First-principles data

## orthorhombic BaSi$_2$
r2SCAN with spin–orbit coupling results
remark: The undoped crystal's own electrons and holes change the coefficient by 10 μV/K or more up to 10¹⁸ per cm³ at 900 K, and the second set's often at heavier doping and lower temperature too. Those values hang on the gap, and on giving electrons and holes the same relaxation time. r2SCAN usually makes a gap too narrow. HSE06 gives these bands a gap of 1.28 eV
intrinsic electrical conductivity in the a direction divided by the relaxation time at 600 K: 0.00039 ×10¹⁸ per Ω m s
intrinsic electrical conductivity in the a direction divided by the relaxation time at 900 K: 0.020 ×10¹⁸ per Ω m s
undoped electrical conductivity over relaxation time along the b axis at 600 K: 0.00032 ×10¹⁸ per Ω m s
undoped electrical conductivity over relaxation time along the b axis at 900 K: 0.017 ×10¹⁸ per Ω m s
conductivity-to-relaxation-time ratio (undoped, c direction, 600 K): 0.00028 ×10¹⁸ per Ω m s
conductivity-to-relaxation-time ratio (undoped, c direction, 900 K): 0.013 ×10¹⁸ per Ω m s

## Sn on top of InP(110)
r2SCAN with HSE06 band edges results
remark: this method failed a lab check: a barrier's change between two contacts on one III–V crystal; this method failed a lab check: a barrier's change between two nitrides or other such compounds on Si or Ge
Schottky barrier to the conduction band: 0.32 eV
Schottky barrier to the valence band: 1.01 eV
experiment: Sn on InP: Schottky barrier for electrons 0.35 eV (300 K, n-type; average where reported values spread)

## NbCoNiAl [F-43m]
r²SCAN results
K$_0$: 189 GPa

## HfCo$_2$Ga$_3$ intermetallic [#191]
r²SCAN results
calculated band gap in the presence of spin-orbit coupling: 0.00 eV

## C$_6$H$_{14}$N$_4$ [#15]
r2SCAN+rVV10 shifted to the HSE06 gap results
zero-frequency electronic refractive index: 1.69
high-frequency relative permittivity: 2.87
n at 589 nm: 1.74
long-wavelength birefringence: 0.311
Δn at 589 nm: 0.381
Abbe's number: 19

## TaMnPt2 [P4/mmm]
r²SCAN results
ratio of absorption cross-section to particle volume for a small sphere suspended in water at wavelengths of 400 to 700 nm: 9.1 μm²/μm³
ratio of absorption cross-section to particle volume for a small sphere suspended in water at wavelengths of 700 to 1350 nm: 2.8 μm²/μm³

## tungsten cobalt boride (W$_2$Co$_{21}$B$_6$) [#225]
PBEsol results
resistivity ρ at 300 K: 40.0 μΩ cm

## barium indium tantalum oxide (Ba$_2$InTaO$_6$) [#225], missing O atom
r2SCAN with HSE06 band edges results
remark: further charges may be stable
(-2/-1) double acceptor level above the valence band: 5.30 eV
(-2/-1) double acceptor level below the conduction band: 0.58 eV

## Sc3Mg2Ni2 [Cmmm]
r²SCAN results
modulus of rigidity: 30.0 GPa
Young modulus: 77.9 GPa
ν: 0.30
mass per unit volume: 3.67 g cm⁻³
bulk modulus: 63.5 GPa
universal elastic anisotropy (A$_U$): 2.1

## Al$_2$ZnCuAu$_2$Ti$_2$ [#115]
GAM results
V/N: 16.0 Å³/atom

## Pm-3m NdZn(100) on C2/m Sb2AsS2(20-1)
r2SCAN+rVV10 results
shortest interatomic distance across the interface: 2.41 Å
interfacial dipole energy: -0.872 eV

## Y$_3$PN$_5$ [#140]
r²SCAN results
modulus of rigidity: 81.3 GPa
Young modulus: 210 GPa
ν: 0.29
mass per unit volume: 5.57 g cm⁻³
bulk modulus: 166 GPa
universal elastic anisotropy (A$_U$): 0.27

## orthorhombic YF$_3$ [#62]
HSE06 results
calculated smallest valence-to-conduction band separation at the same k-point: 10.26 eV

## SiCl$_4$ [#217]
HSE06+D3 results
effective mass of electrons: 0.63 mₑ

## zinc-blende CdSe, +2.25% uniaxial strain along [111]
r²SCAN results
V/N: 29.2 Å³/atom
experiment: unstrained CdSe (P63mc): volume 28.05 Å³/atom (diffraction)

## Ti$_2$VIr$_3$ intermetallic [#47]
r²SCAN results
formation energy: -0.79 eV/atom

## sodium gadolinium selenide (NaGdSe$_2$) [#166], at 300 K
r2SCAN+rVV10 results
κ$_L$ along a in a single 100 nm grain: 3.9 W m⁻¹ K⁻¹
lattice contribution to the thermal conductivity along b within one grain of size 100 nm: 3.9 W m⁻¹ K⁻¹
lattice thermal conductivity κ$_L$ of an individual 100 nm crystallite along the c axis: 1.2 W m⁻¹ K⁻¹

## CePt$_4$In intermetallic [#216]
r²SCAN results
CIE L*: 79
CIE a*: 1
CIELAB yellow-blue coordinate b*: -2
C*$_{ab}$: 2

## Pt$_4$AuZn$_5$ intermetallic [#123]
r²SCAN results
average partial charge on platinum by Bader partitioning: -0.69 e
average partial charge on gold by Bader partitioning: -0.51 e
average partial charge on zinc by Bader partitioning: 0.65 e

## Y6ZnCdN2 [P4/mmm], 1 + 1 superlattice
TPSS results
density of states within about 0.4 eV of the Fermi energy: 0.936 states/eV per atom

## gadolinium titanium oxide (Gd$_2$TiO$_5$) [#14]
r²SCAN results
effective mass of holes at 3° to the c-axis: 4.3 mₑ
hole eff. mass (3° from bc-plane normal): 7.9 mₑ
hole effective mass along the b axis: 9.5 mₑ

## barium strontium tin sulfide (BaSr$_4$SnS$_6$) [#12]
HSE06 results
optical absorption threshold at 10 per micron: 3.725 eV
optical reflectivity at a wavelength of 589 nm: 17.23 %
n at 589 nm: 2.419
589 nm extinction coefficient: 0.000
n at 193 nm: 1.692
193 nm extinction coefficient: 1.190

## Cd$_2$K$_3$SbO$_6$ [#12]
r2SCAN shifted to the HSE06 gap results
zero-frequency electronic refractive index: 1.86
high-frequency relative permittivity: 3.44
n at 589 nm: 1.89
long-wavelength birefringence: 0.067
Δn at 589 nm: 0.075
Abbe's number: 31

## barium lanthanum yttrium telluride (Ba$_3$LaY$_2$Te$_6$) [#12]
r2SCAN+rVV10 results
elastic constant C$_{46}$: 19.0 GPa

## 1H-AlCaSi
r²SCAN results
superconducting gap Δ: 0.81 meV
relative width of the superconducting gap distribution: 65 %
London penetration depth λ$_L$: 62 nm
coherence length: 99 nm
renormalized Sommerfeld coefficient γ$_0$(1 + λ$_{ep}$): 4.2 mJ/(K² mol of formula units)
density of states at the Fermi level for both spins: 0.32 per eV per atom

## molybdenum nickel zinc boride (MoNi$_{20}$Zn$_2$B$_6$) [#225], (111) facet
RPBE results
RPBE adsorption energy of OH: 0.06 eV
E$_{ads}$(H) − E$_{ads}$(OH) (RPBE): -0.42 eV

## Na$_5$P$_3$O$_{10}$ [#15]
r²SCAN results
P 3p electron count per atom (filled states): 1.1
phosphorus 3p band centre (filled states only, valence band top at zero): -4.91 eV
O 2p electron count per atom (filled states): 5.1
oxygen 2p band centre (filled states only, valence band top at zero): -2.55 eV

## V$_3$Fe$_2$Pt$_3$ intermetallic [#71]
r²SCAN results
N(E$_F$): 0.66 per eV per atom

## strontium gadolinium cobalt oxide (SrGd$_2$Co$_2$O$_7$) [#4]
r2SCAN+U results
modulus of rigidity: 61.4 GPa
Young modulus: 163 GPa
ν: 0.32
mass per unit volume: 7.21 g cm⁻³
bulk modulus: 154 GPa
universal elastic anisotropy (A$_U$): 0.37

## Zn$_2$InGa$_2$ intermetallic [#127]
r²SCAN results
imaginary part of the dielectric constant due to interband transitions at 3 eV: 3.5
imaginary part of the dielectric constant due to interband transitions at 5 eV: 0.92

## PtSr$_2$H$_2$I$_2$ [#164]
r2SCAN+rVV10 results
formation energy: -1.18 eV/atom

## Y2Co2Ge2C [C2/m]
r²SCAN results
average partial charge on yttrium by Bader partitioning: 1.72 e
average partial charge on cobalt by Bader partitioning: -0.14 e
average partial charge on germanium by Bader partitioning: -0.88 e
average partial charge on carbon by Bader partitioning: -1.39 e